Within PBEsol, In2Al2PAs3 (space group P3m1, no. 156) is found to have a formation energy of -0.3 eV/atom.

Sc3RhIn3Ge2 (space group P-62m, no. 189) was studied in r2SCAN, where its plasma frequency equals 2.75 eV, its rms Fermi velocity ⟨v_F²⟩^(1/2) equals 4.32 ×10⁵ m/s, its ρ_0 × λ equals 28.9 ×10⁻¹⁶ Ω m², its minimum plasma frequency equals 2.69 eV, its ω_p,max equals 2.86 eV and its product of resistivity and electron mean free path along the most favourable axis equals 23.8 ×10⁻¹⁶ Ω m².

C incorporated on the P sublattice in Ba3In2P4 (space group C2/c, no. 15) (site (0.16, 0.09, 0.57), multiplicity 8, Wyckoff letter f) was studied in HSE06, where its triple donor level (3+/2+) above E_v equals 0.06 eV, its triple donor level (3+/2+) below E_c equals 1.76 eV, its acceptor level (0/−) above E_v equals 0.56 eV and its acceptor level (0/−) below E_c equals 1.26 eV.

Within r2SCAN+SOC, n-type conduction in InAsF6 (space group R-3, no. 148) is found to have a thermopower at 600 K for a doping level of 1e+18 cm⁻³ of -660 uV/K, a thermopower at 600 K for a doping level of 1e+19 cm⁻³ of -462 uV/K, a thermopower at 600 K for a doping level of 1e+20 cm⁻³ of -268 uV/K and a thermopower at 600 K for a doping level of 1e+21 cm⁻³ of -104 uV/K.

Within r2SCAN+SOC, holes in Li2ZnGeO4 (space group Pmn21) is found to have a maximum S²σ/τ at room temperature of 18 ×10¹⁰ W/(m K² s), a maximum S²σ/τ at 600 K of 24 ×10¹⁰ W/(m K² s) and a maximum S²σ/τ at 900 K of 24 ×10¹⁰ W/(m K² s).

Au4SnP10 (space group R3m, no. 160) was studied in r2SCAN, where its interband part of Im ε(ω) at a photon energy of 3 eV equals 17 and its interband part of Im ε(ω) at a photon energy of 5 eV equals 12.

skutterudite rhodium triantimonide was studied in r2SCAN, where its mean phonon frequency ⟨ω⟩ for Rh atoms equals 185 cm^-1 and its mean phonon frequency ⟨ω⟩ for Sb atoms equals 139 cm^-1.

Sr2Zn2O2TeSe (space group P3m1, no. 156) was studied in r2SCAN, where its ΔE_hull equals 13 meV/atom, its cohesive energy of the solid equals 4.04 eV/atom, its crystallographic density D_x equals 5.13 g cm⁻³ and its formation energy E_f calculated with spin–orbit coupling (SOC) equals -1.906 eV/atom.

Within r2SCAN, MgNiP (space group P-62m, no. 189) is found to have an ε′(633 nm) of 7.7 and an imaginary part of the dielectric function at 633 nm of 8.7.

Y4CuAl3 (space group P4/mmm, no. 123) was studied in r2SCAN, where its reflectance at a wavelength of 450 nm equals 56 %, its reflectance at a wavelength of 550 nm equals 56 %, its reflectance at a wavelength of 633 nm equals 54 % and its reflectance at a wavelength of 650 nm equals 54 %.

Within r2SCAN, RuTe2 (ruthenium ditelluride) (space group P-31m, no. 162) is found to have a volume per atom of 24 Å^3/atom. When RuTe2 (Pnnm) is measured, the volume is 22.66 Å³/atom (diffraction).

Within PBEsol, AuSn2 (space group I4/mcm, no. 140) is found to have an average DOS within approximately ±0.2 eV of the Fermi level of 0.404 states/eV per atom.